Calculated properties

DFT (r2SCAN) predicts that SrCa2(PO4)2 (space group #166) has an atomic volume of 11.8 Å^3/atom.

r2SCAN+rVV10 gives Zn4Al12GeN2O27 (space group #2) an atomic volume of 9.8 Å^3/atom.

r2SCAN+rVV10 gives NbSbO5 (space group #85) an atomic volume of 13.1 Å^3/atom.

DFT (r2SCAN) gives RbIrOsO6 (space group Imma) an atomic volume of 14.3 Å^3/atom.

DFT (r2SCAN) gives Zn4Sn2Te3Se3 (space group #12) an atomic volume of 26.9 Å^3/atom.

r2SCAN+rVV10 gives Ba7LaSi16 (space group #164) an atomic volume of 24.7 Å^3/atom.

MS-PBEl predicts that MgZr3 (space group #187) has an atomic volume of 23.3 Å^3/atom.

DFT (r2SCAN) predicts that U2Pt2Sn (space group #136) has an atomic volume of 22.6 Å^3/atom.

r2SCANh predicts that GdSn22TaO48 (space group #35) has an atomic volume of 12.1 Å^3/atom.

r2SCAN+U predicts that BaYFe2O5 (space group Pmma) has an atomic volume of 13.0 Å^3/atom. Experimentally, it has a volume of 12.97 Å³/atom (diffraction).

DFT (r2SCAN) predicts that Eu(ClO4)3 (europium perchlorate) (space group #176) has an atomic volume of 13.6 Å^3/atom. In the lab, it shows a volume of 13.31 Å³/atom (diffraction).

DFT (r2SCAN) gives Pb3CdSe4 (space group #12) (-1.5% (010) biaxial strain) an atomic volume of 27.4 Å^3/atom.

revTPSS predicts that orthorhombic strontium hafnate (space group #62) has an atomic volume of 13.7 Å^3/atom.

r2SCAN+rVV10 predicts that Y6Bi5Te (space group #12) has an atomic volume of 30.8 Å^3/atom.

r2SCAN+D4 gives Sr2SiF8 (space group C2/m) an atomic volume of 14.0 Å^3/atom.

DFT (r2SCAN) gives La2Ag4Zn3 (space group #69) an atomic volume of 20.5 Å^3/atom.